Computed values

With r²SCAN, we obtain for LiMgSi in P-62m an E_form of -0.2 eV atom⁻¹.
Calculations on Rb₂PdI₂Br₄ in I4/mmm with r2SCAN+rVV10 yield a conduction-band effective mass of 0.16 mₑ.
With PBEsol+DMFT at 600 K, paramagnetic, we obtain for Sr2Mn2ZnAs2O2 in I4/mmm (double counting: following, kelvin: 600) a paramagnetic DFT+DMFT gap of 0.8 eV, a largest long-lived local moment of the paramagnet along a single axis from dynamical mean-field theory of 4.5 Bohr magnetons and a largest equal-time local moment along one axis in DMFT of 4.59 Bohr magnetons.
Calculations on scandium oxyfluoride (ScOF) in R-3m with r2SCAN+D4 yield a volume per atom of 11 Å³/atom. In the lab, ScOF (P21/c) shows a volume of 11.46 Å³/atom (diffraction).